First-principles data

r2SCAN gives the (210) surface of B2 WMo [Pm-3m] a work function of 3.98 eV.
r2SCAN+rVV10 and r2SCAN gives SrCaMgAs2 [Cmc21] a largest longitudinal e of 0.83 C/m², a largest longitudinal d of 25.9 pC/N, a largest shear d of 33.4 pC/N, a size of hydrostatic d of 10.3 pC/N, a largest longitudinal g of 144 mV m/N and a largest thickness coupling k2 of 8.3 %.
r2SCAN with HSE06 band edges gives a V$_{Y}$ center in hexagonal Y$_2$O$_2$S [P-3m1] (in the growth environment that most promotes this defect) (remark: further charges may be stable) a formation energy with Fermi level in mid gap of 2.42 eV.
r2SCAN+rVV10 predicts that P6$_3$/mmc Na$_3$P(10-10) grown on F-43m BP(110) has a work of separation of 0.79 J/m², a shortest distance across of 2.16 Å and an interface dipole of -2.58 eV.
r2SCAN predicts that monoclinic Sr$_5$Cr$_2$N$_6$ [C2/c] has an electron effective mass of 0.74 m_e.
SevenNet-0 (machine-learned potential) gives orthorhombic MgPb$_2$SeTe$_2$ [Immm] a lowest optical phonon at the zone centre (negative if imaginary) of -121.4 cm⁻¹.
r2SCAN+rVV10 gives rhombohedral Sn$_3$TeSe$_8$ [R-3m] (at T = 600 K) a lattice thermal conductivity (a) of 3.0 W/(m K), a lattice thermal conductivity (b) of 3.0 W/(m K) and a lattice thermal conductivity (c) of 0.61 W/(m K).
r2SCAN predicts that orthorhombic Sr$_2$Rh$_4$Bi$_3$ [Cmce] has a plasma frequency of 2.74 eV, a rms Fermi velocity of 3.13 ×10⁵ m/s, a resistivity times mean free path of 22.3 ×10⁻¹⁶ Ω m², a lowest plasma frequency of 2.41 eV, a highest plasma frequency of 3.25 eV and a resistivity times mean free path along best axis of 16.1 ×10⁻¹⁶ Ω m².
r2SCAN predicts that orthorhombic Ca$_2$YAg$_3$ [Cmmm] has a nearest neighbours (Y–Ag) of 3.07 Å and a nearest neighbours (Ca–Ag) of 3.16 Å.
PBEsol gives tetragonal AuCu$_4$ [I4/mmm] a lowest optical phonon at the zone centre (negative if imaginary) of 76.89 cm⁻¹.
r2SCAN+U+rVV10 predicts that rhombohedral MnGe$_3$Br$_8$ [R-3m] has a bulk modulus of 20 GPa.
r2SCAN+rVV10 gives tetragonal Ru(CO)$_6$(BF$_4$)$_2$ [I4/m] an elastic constant (C11) of 34.3 GPa, an elastic constant (C12) of 4.4 GPa, an elastic constant (C13) of 13.7 GPa, an elastic constant (C33) of 33.8 GPa, an elastic constant (C44) of 13.1 GPa and an elastic constant (C66) of 8.9 GPa.
HSE06 predicts that Mo substituting for Nb (12-fold site) in Be2Nb3 [P4/mbm] (1 in 18) (remark: doubtful: it includes the strain energy of another functional's geometry) has a substitution energy of -0.33 eV.
r2SCAN predicts that triclinic YFeSn$_2$ [P-1] has an elastic constant (C11) of 100 GPa, an elastic constant (C12) of 34.8 GPa, an elastic constant (C13) of 66.8 GPa, an elastic constant (C22) of 80.8 GPa, an elastic constant (C23) of 54.7 GPa and an elastic constant (C33) of 126 GPa.
AM05 predicts that Ba3Ti2MnO9 [P-3m1] has a largest spin moment on one atom of 2.617 μB.
r2SCAN predicts that moganite (SiO$_2$) [C2/c] has a mean on site force constant (Si) of 788 N/m and a mean on site force constant (O) of 418 N/m.
r2SCAN gives tetragonal LaSc$_3$Ag$_4$ [P4/mmm] a field gradient Vzz (La) of -1.76 ×10²¹ V/m², a field gradient's asymmetry (La) of 0.00, a quadrupole coupling size (La) of 8.76 MHz, a highest NQR line (La) of 1.88 MHz, a field gradient Vzz (Ag) of 4.19 ×10²¹ V/m² and a field gradient's asymmetry (Ag) of 0.30.
r2SCAN with HSE06 band edges gives interstitial F in C [Fd-3m] (in the growth that favours it most) a formation energy with Fermi level at valence band top (charge +1) of 10.59 eV and a formation energy with Fermi level at valence band top (charge 0) of 13.98 eV.
PBEsol predicts that tetragonal Zr$_2$FeIr [P4/mmm] (120° spin spiral) (remark: doubtful) has an energy relative to the parallel start of 21.40 meV per Fe atom.
r2SCAN+rVV10 predicts that P4$_2$/mnm MoO$_2$(001) grown on I-42m Zr$_3$GeO$_8$(001) (remark: this method failed a lab check: work of separation) has a work of separation of 2.86 J/m².
r2SCAN+rVV10 gives P2$_1$/m Nb$_2$Se$_3$(10-1) grown on Aea2 Si$_2$CN$_4$(100) (remark: this method failed a lab check: work of separation) a work of separation of 0.54 J/m².
r2SCAN gives the (001) surface of Ag2CdSnTe4 [I-42m] (remark: may be polar) a surface energy of 0.63 J/m2.
G0W0 with spin-orbit coupling gives monoclinic GeP [C2/m] a calculated band gap of 1.21 eV. Experimentally, it has a band gap of 0.9 eV.
r2SCAN predicts that rhombohedral Ca$_3$SbO$_6$ [R-3] has an elastic constant (C11) of 173 GPa, an elastic constant (C12) of 75.6 GPa, an elastic constant (C13) of 81.1 GPa, an elastic constant (C33) of 139 GPa, an elastic constant (C44) of 33.3 GPa and an elastic constant (C14) of 2.2 GPa.